According to r2SCAN, from the optical spectrum, MgAu2Sn2 (P-4m2) has an intraband plasma frequency of 6.23 eV.
At the DFT (r2SCAN) level, monoclinic BaCO3 shows a highest Γ-point phonon frequency without LO–TO splitting of 1441 cm-1, a wavenumber of the most intense Raman band in the 120–400 cm⁻¹ region of 226 cm-1, an absolute Raman efficiency of the dominant line in the 120–400 cm⁻¹ window of 31.9 10⁻⁹ per cm and steradian, a total Raman efficiency S_tot in the 120–400 cm⁻¹ window without LO lines of 112.1 10⁻⁹ per cm and steradian and a fraction of the full spectrum's integrated Raman intensity due to the strongest line from 120 to 400 cm⁻¹ of 18 %. When BaCO3 (Pnma) is measured, the highest zone-centre phonon is 1520 cm⁻¹ (unpolarised Raman).
At the r2SCAN+rVV10 level, Na3NXe (No. 221) (temperature: 300) shows a highest principal lattice thermal conductivity (LTC) at 300 K from an r2SCAN phonon BTE calculation of 1.67 W m⁻¹ K⁻¹, a κ_L (avg., isotopically pure, 300 K, r2SCAN-BTE) of 1.67 W m⁻¹ K⁻¹, a four-phonon contribution to the total scattering rate of heat-carrying phonons at 300 K (BTE, r2SCAN) of 31 % and a phonon mean free path at which the normalized cumulative κ_L reaches 0.5 (BTE with r2SCAN, T = 300 K) of 3.5 nm.
According to WC, BN (F-43m) (-0.5% biaxial strain in the (111) plane) has a conduction-band effective mass of 0.38 m_0.